Simulation summary

Compound; Space group; System; Theory; Remark; Result; experiment
marcasite-type ruthenium diarsenide; Pnnm, No. 58; (100) biaxial strain, ε = -0.75%; HSE06@PBE; -; calculated lowest direct bandgap 1.312 eV; -
mercury(II) sulfate; Pmn21, No. 31; -; r2SCAN, with polar phonons by Feynman's polaron; -; mp* (large electron polaron) 0.636 m_0; -
cubic niobium(IV) carbide; -; -; PET-OMAD-S (machine-learned potential); -; "Voigt–Reuss–Hill shear modulus 133.9 GPa; Young's modulus E in the Hill approximation 343.7 GPa; elastic tensor component C11 535.1 GPa; elastic tensor component C12 129.5 GPa; elastic tensor component C44 100.8 GPa; largest normal-mode wavenumber at the simulation cell's Brillouin-zone center 569.3 1/cm"; shear modulus = 188 GPa (B1, 300 K), Young's modulus = 580 GPa, C11 = 620 GPa (rock salt, single crystal), C12 = 200 GPa (rock salt, single crystal), C44 = 150 GPa (rock salt, single crystal)
sodium lithium praseodymium chloride (Na2LiPr3Cl12); P1, No. 1; -; r2SCAN+rVV10; -; E_form -2.53 eV/atom; -
lonsdaleite elemental silicon; -; +1.5% shear, axes [1-100] and [11-20]; RPBE; -; lowest zone-centre optic mode frequency (negative when imaginary) 105.8 1/cm; -
sodium vanadium trioxide; Cmcm, No. 63; -; r2SCAN; -; calculated minimum direct band gap 3.35 eV; NaVO3 (C2/c): band gap = 3.1 eV (powder, 295 K, diffuse reflectance)
Sr2BaBr5Cl; P3m1, No. 156; -; r2SCAN; -; magnetic moment per atom 0.00 μB per atom; -
AlTmO3 perovskite; -; -; PBE; -; V/N 10.2 Å3/atom; -
ordered ZnSe0.5S0.5; P63mc, No. 186; -; r2SCAN; -; "theoretical density 4.75 g cm⁻³; ΔE vs. competing phases 14 meV/atom; cohesion energy 3.01 eV/atom"; -
BaHg(CO3)2; R-3; -; r2SCAN+rVV10; -; "theoretical density 5.34 g cm⁻³; ΔE vs. competing phases 44 meV/atom; cohesion energy 5.28 eV/atom"; -
ordered Si0.5Ge0.5; R-3m, No. 166; -; revPBE; -; conduction-band effective mass 0.21 m_0; -
columbium; -; -; PBEsol; doubtful; mean density of states in a window of roughly ±0.4 eV centred on EF 1.350 states/eV per atom; -
BiTaO4; C2/c; -; r2SCAN; -; "theoretical density 9.03 g cm⁻³; ΔE vs. competing phases 9 meV/atom; cohesion energy 6.02 eV/atom"; BiTaO4 (phase not stated): density = 9.149 g/cm³ (from XRD lattice parameters)
intermetallic NiAgRu2; I4/mmm, No. 139; -; PBEsol; -; "directionally averaged resistivity–mean free path product 5.791 10⁻¹⁶ Ω m²; basal-plane ρλ 5.062 10⁻¹⁶ Ω m²; ρλ along the c-axis 8.133 10⁻¹⁶ Ω m²; Poisson's ratio (Voigt–Reuss–Hill average) 0.349; vL (polycrystal) 5.548 km s⁻¹; vt (polycrystal) 2.671 km s⁻¹"; -
intermetallic MoPtAl; F-43m, No. 216; -; r2SCAN, from the optical spectrum; -; Drude plasma frequency 2.14 eV; -
Ti; P6/mmm; -; PBEsol; -; "elastic tensor component C13 58.33 GPa; elastic tensor component C33 259.3 GPa; elastic tensor component C44 56.21 GPa; Poisson's ratio (Voigt–Reuss–Hill average) 0.274; vL (polycrystal) 6.515 km s⁻¹; vt (polycrystal) 3.633 km s⁻¹"; "C13 = 60.8 GPa (300 K, measured polycrystal stiffness), C33 = 228.4 GPa (300 K, measured polycrystal stiffness), C44 = 70.5 GPa (300 K, measured polycrystal stiffness); Ti (P63/mmc): longitudinal speed of sound = 6130 m/s (293 K), transverse speed of sound = 3.1 km/s (iodide titanium crystal bar); Ti (hcp, P63/mmc): Poisson's ratio = 0.321"
cesium cadmium scandium selenide (CsCdScSe3); Cmcm, No. 63; -; r2SCAN, of the electrons alone, at long wavelengths; -; "RI 2.368; birefringence magnitude 0.466"; -
lead zinc fluoride (Pb2ZnF6); Cm, No. 8; -; HSE06; -; calculated Eg 6.12 eV; -
cadmium zinc germanide (Cd2ZnGe); F-43m, No. 216; -; PET-OMat-S (machine-learned potential); doubtful: the cell is unstable against strain in DFT; "elastic tensor component C11 48.58 GPa; elastic tensor component C12 61.82 GPa; elastic tensor component C44 -41.75 GPa"; -
K2ClBr; R-3m; +3% uniaxial strain along [11-20]; SevenNet-l3i5+D3(BJ) (machine-learned potential); -; lowest zone-centre optic mode frequency (negative when imaginary) 82.20 1/cm; -
potassium titanium sulfide (K3TiS4); C2/m, No. 12; -; HSE06; -; calculated minimum direct band gap 1.59 eV; -
ordered W0.5Mo0.5Ge0.5Si0.5; P3m1, No. 156; -; PET-MAD-S 1.6 (machine-learned potential); -; lowest zone-centre optic mode frequency (negative when imaginary) 176.6 1/cm; -
Al4P2AsSb; Cm; -; PBE; -; "vL (polycrystal) 6.125 km s⁻¹; vt (polycrystal) 3.501 km s⁻¹; elastic Debye temperature θD 403.7 K"; -
rock-salt hafnium(IV) carbide; Fm-3m, No. 225; pressurized to 8 GPa; PBE; -; mean density of states in a window of roughly ±0.2 eV centred on EF 0.140 states/eV per atom; -
barium strontium titanium oxide (BaSrTiO4); I4mm, No. 107; -; r2SCAN; -; "electronic part of the relative permittivity (εel) 4.66; wavenumber of the lowest optical phonon at the Γ point 47 1/cm; maximum zone-center phonon frequency with LO-TO splitting 657 1/cm; lowest polar phonon frequency 47 1/cm"; -
matlockite-type BaFI; P4/nmm, No. 129; -; PET-OMAD-S (machine-learned potential); -; lowest zone-centre optic mode frequency (negative when imaginary) 60.62 1/cm; -
KZnP; P63/mmc; -; r2SCAN+rVV10 with independent particles and HSE06's gap, at long wavelengths; -; "IPA birefringence Δn(0) in the static limit 0.622; zero-frequency IPA refractive index n(0) 2.60"; -
HfSiC2; P3m1; at 6 GPa; AM05; -; calculated lowest direct bandgap 1.290 eV; -
HgZn2SeTe2; I-4m2, No. 119; -; PBEsol; -; "Voigt–Reuss–Hill shear modulus 20.59 GPa; Young's modulus E in the Hill approximation 54.46 GPa; elastic tensor component C11 83.95 GPa; elastic tensor component C12 27.22 GPa; elastic tensor component C13 42.65 GPa"; -
lithium palladium oxide (Li2PdO2); Immm, No. 71; uniaxial strain ε = -1.5% along [010]; LAK; -; "E_strained − E_unstrained 1.178 meV/atom; uniaxial stress (tension positive) -1.532 GPa"; -
calcium magnesium tungstate; R3, No. 146; -; PBEsol; -; V/N 11.6 Å3/atom; Ca2MgWO6 (P21/c): volume = 11.60 Å³/atom (293 K, diffraction)
lithium bismuth copper iodide (Li2BiCuI6); R3, No. 146; -; r2SCAN+D4; -; E_form -0.77 eV/atom; -